First-principles data

r2SCAN+rVV10 run on SnPbKH (space group P3m1, no. 156) finished: formation energy per atom = -0.18 eV/atom
r²SCAN run on CoMo4SiB2 (space group I4/mcm, no. 140) finished: formation energy per atom = -0.35 eV/atom
r2SCAN+rVV10 run on SrPtP (space group P-6m2) finished: formation energy per atom = -1.23 eV/atom
r²SCAN run on ScLaS2 (space group R-3m, no. 166) finished: formation energy per atom = -2.23 eV/atom
r2SCAN+U run on V2HgO6 (space group I4/mmm, no. 139) finished: formation energy per atom = -1.84 eV/atom
PET-OMAD-S (machine-learned potential) run on AlTi3 (space group P63/mmc, no. 194) finished: formation energy per atom = -0.28 eV/atom; vs experiment: formation enthalpy = -96 kJ/mol
r2SCAN+rVV10 run on HCl (space group P63/m, no. 176) finished: formation energy per atom = -0.61 eV/atom
r2SCAN+rVV10 run on YTlCs2Br6 (space group Fm-3m, no. 225) finished: formation energy per atom = -1.88 eV/atom
r2SCAN+rVV10 run on PdNi5Mn2 (space group I4/mmm, no. 139) finished: formation energy per atom = -0.19 eV/atom
r²SCAN run on Fe6Ge5 (space group C2/m, no. 12) finished: formation energy per atom = 0.05 eV/atom
r²SCAN run on HgTi (space group P4/nmm, no. 129), spin polarization neglected finished: formation energy per atom = -0.04 eV/atom
r2SCAN+D3 run on RhTi2H2 (space group I4/mmm, no. 139) finished: formation energy per atom = -0.65 eV/atom
r²SCAN run on InCu2Pd2Ho (space group Imm2, no. 44), spin polarization neglected finished: formation energy per atom = -0.57 eV/atom
r2SCAN+rVV10 run on RhCuRb2Cl6 (space group Fm-3m, no. 225) finished: formation energy per atom = -1.46 eV/atom
r²SCAN run on CdAgLa (space group P-6m2, no. 187) finished: formation energy per atom = -0.36 eV/atom
r2SCAN+rVV10 run on La3SbTe3 (space group C2) finished: formation energy per atom = -1.80 eV/atom
r2SCAN+rVV10 run on SnPbTl2F6 (space group P1, no. 1) finished: formation energy per atom = -2.26 eV/atom
r²SCAN run on TcAs (space group P213, no. 198) finished: formation energy per atom = -0.21 eV/atom
r2SCAN+U run on Mn7O8 (space group C2, no. 5) finished: formation energy per atom = -1.83 eV/atom
r²SCAN run on CdZn3Te4 (space group P-4m2) finished: formation energy per atom = -0.56 eV/atom
r²SCAN run on AlNaP2 (space group I-4m2, no. 119) finished: formation energy per atom = -0.35 eV/atom
HSE06+D3 run on SiS2 (space group R3) finished: formation energy per atom = -0.70 eV/atom; vs experiment: SiS2 (Ibam): formation enthalpy = -250 kJ/mol (298 K, thermochemical tables)
r²SCAN run on NaZnCo2O4 (space group Imma) finished: formation energy per atom = -1.42 eV/atom
r²SCAN run on CuRbCl3 (space group I4/mcm, no. 140) finished: formation energy per atom = -1.39 eV/atom